At the PBEsol+DMFT level, the hafnium titanium oxide Hf2Ti2O [P4/mmm, No. 123] (under uniaxial strain of +1% in the [110] direction) shows an electronic specific-heat coefficient γ of 9.790 mJ/(mol K²).
At the PBEsol+DMFT level, intermetallic ScTiAg4 [P4/mmm, No. 123] (using the ScTiCu4 cell parameters) shows an electronic specific-heat coefficient γ of 15.000 mJ/(mol K²).
At the PBEsol+DMFT level, intermetallic CrMoNi8 [P4/m, No. 83] shows an electronic specific-heat coefficient γ of 48.47 mJ/(mol K²).
At the PBEsol+DMFT level, the praseodymium ruthenium silicide PrRuSi [P4/nmm, No. 129] shows an electronic specific-heat coefficient γ of 5.598 mJ/(mol K²).
According to PBEsol+DMFT, intermetallic Co2PtNi3 [Amm2, No. 38] has an electronic specific-heat coefficient γ of 132.24 mJ/(mol K²).
According to PBEsol+DMFT, BaRuRhP2 [I-4m2] has an electronic specific-heat coefficient γ of 4.070 mJ/(mol K²).
At the PBEsol+DMFT level, intermetallic MoPt2 [Immm, No. 71] shows an electronic specific-heat coefficient γ of 4.701 mJ/(mol K²).
At the PBEsol+DMFT level, NbPt3Se6Te2 [P3m1] shows an electronic specific-heat coefficient γ of 17.76 mJ/(mol K²).
At the PBEsol+DMFT level, the (100) surface of Ir2CoNi [I-4m2] (7.2 Å film) shows an electronic specific-heat coefficient γ of 34.720 mJ/(mol K²).
According to PBEsol+DMFT, CsCo2P2 [I4/mmm] has an electronic specific-heat coefficient γ of 6.990 mJ/(mol K²).
At the PBEsol+DMFT level, intermetallic MoFe4Rh [F-43m, No. 216] shows an electronic specific-heat coefficient γ of 148.44 mJ/(mol K²).
At the PBEsol+DMFT level, Y2CoNi4Si3 [P-4m2] (-2% uniaxial strain along [100]) shows an electronic specific-heat coefficient γ of 46.18 mJ/(mol K²).
According to PBEsol+DMFT, intermetallic Ti5In [Cmmm, No. 65] has an electronic specific-heat coefficient γ of 25.158 mJ/(mol K²).
According to PBEsol+DMFT, intermetallic NbCo [P4/mmm, No. 123] has an electronic specific-heat coefficient γ of 6.108 mJ/(mol K²).
According to PBEsol+DMFT, the hafnium nickel silicide HfNi2Si2 [I4/mmm, No. 139] (under uniaxial strain of -2% in the [001] direction) has an electronic specific-heat coefficient γ of 5.575 mJ/(mol K²).
At the PBEsol+DMFT level, Ta3W2Ru [P4/mmm] shows an electronic specific-heat coefficient γ of 7.860 mJ/(mol K²).
At the PBEsol+DMFT level, a free-standing 2D crystal of As1 Si1 Te2 Ti2 [P-4m2, No. 115] (thickness 1 layer) shows an electronic specific-heat coefficient γ of 5.784 mJ/(mol K²).
At the PBEsol+DMFT level, the barium cobalt nickel arsenide BaCoNiAs2 [I-4m2, No. 119] shows an electronic specific-heat coefficient γ of 15.515 mJ/(mol K²).
At the PBEsol+DMFT level, intermetallic MoFe2Rh [I4/mmm, No. 139] shows an electronic specific-heat coefficient γ of 19.840 mJ/(mol K²).
According to PBEsol+DMFT, intermetallic Sc3PtNi2 [P4/mmm, No. 123] has an electronic specific-heat coefficient γ of 9.408 mJ/(mol K²).
According to PBEsol+DMFT, O1 Si1 Ti3(1 1 0) surface [Cmcm, No. 63] (6.0 Å thick) has an electronic specific-heat coefficient γ of 12.760 mJ/(mol K²).
At the PBEsol+DMFT level, the manganese aluminum boride MnAl2B2 [P4/mbm, No. 127] shows an electronic specific-heat coefficient γ of 25.955 mJ/(mol K²).
At the PBEsol+DMFT level, intermetallic Ni8CuRhAl10 [I4/mmm, No. 139] (+1.5% isotropic strain within the (001) plane) shows an electronic specific-heat coefficient γ of 21.42 mJ/(mol K²).
In the lab, NbNi2Ga (Fm-3m) shows a Sommerfeld coefficient of 6.48 mJ/(mol K²). According to PBEsol+DMFT, intermetallic NbNi2Ga [P4/mmm, No. 123] has an electronic specific-heat coefficient γ of 7.408 mJ/(mol K²).